Calculated properties

Sc3N2 (P-3m1) by r2SCAN → heat capacity C_v at 50 K 6.0 J/(mol K), heat capacity C_v at 100 K 32.0 J/(mol K), heat capacity C_v at 200 K 77.0 J/(mol K), heat capacity C_v at 298 K 98.5 J/(mol K), heat capacity C_v at 600 K 117.0 J/(mol K), heat capacity C_v at 1000 K 122.0 J/(mol K)
SrMgNiF6 (P-31c) by r2SCAN+U → heat capacity C_v at 50 K 35.1 J/(mol K), heat capacity C_v at 100 K 90.0 J/(mol K), heat capacity C_v at 200 K 161.1 J/(mol K), heat capacity C_v at 298 K 190.8 J/(mol K), heat capacity C_v at 600 K 215.1 J/(mol K), heat capacity C_v at 1000 K 221.4 J/(mol K)
Ba2MnScTe5 (Cmc2_1) by r2SCAN+rVV10 → heat capacity C_v at 50 K 122.4 J/(mol K), heat capacity C_v at 100 K 183.6 J/(mol K), heat capacity C_v at 200 K 212.4 J/(mol K), heat capacity C_v at 298 K 218.7 J/(mol K), heat capacity C_v at 600 K 223.2 J/(mol K), heat capacity C_v at 1000 K 224.1 J/(mol K)
Na3La9O3(BO3)8 (P-62m) by r2SCAN → heat capacity C_v at 50 K 150 J/(mol K), heat capacity C_v at 100 K 409 J/(mol K), heat capacity C_v at 200 K 682 J/(mol K), heat capacity C_v at 298 K 822 J/(mol K), heat capacity C_v at 600 K 1029 J/(mol K), heat capacity C_v at 1000 K 1109 J/(mol K)
ZrNi2Al5 (I4/mmm) by r2SCAN → heat capacity C_v at 50 K 22.4 J/(mol K), heat capacity C_v at 100 K 84.8 J/(mol K), heat capacity C_v at 200 K 153.6 J/(mol K), heat capacity C_v at 298 K 176.0 J/(mol K), heat capacity C_v at 600 K 193.6 J/(mol K), heat capacity C_v at 1000 K 197.6 J/(mol K)
NiSiSe3 (C2/m) by r2SCAN+rVV10 → heat capacity C_v at 50 K 34.5 J/(mol K), heat capacity C_v at 100 K 68.5 J/(mol K), heat capacity C_v at 200 K 100.5 J/(mol K), heat capacity C_v at 298 K 112.0 J/(mol K), heat capacity C_v at 600 K 121.5 J/(mol K), heat capacity C_v at 1000 K 123.5 J/(mol K)
MnRh2S4 (Fd-3m) by r2SCAN → heat capacity C_v at 50 K 23.1 J/(mol K), heat capacity C_v at 100 K 72.8 J/(mol K), heat capacity C_v at 200 K 132.3 J/(mol K), heat capacity C_v at 298 K 153.3 J/(mol K), heat capacity C_v at 600 K 168.7 J/(mol K), heat capacity C_v at 1000 K 172.2 J/(mol K)
Lu2O3 (lutetium oxide) (R-3c) by r2SCAN → heat capacity C_v at 50 K 20.5 J/(mol K), heat capacity C_v at 100 K 47.0 J/(mol K), heat capacity C_v at 200 K 83.5 J/(mol K), heat capacity C_v at 298 K 101.5 J/(mol K), heat capacity C_v at 600 K 118.0 J/(mol K), heat capacity C_v at 1000 K 122.0 J/(mol K) [measured: Lu2O3 (Ia-3): heat capacity = 101.8 J/(mol K) (298.15 K, evaluated compilation)]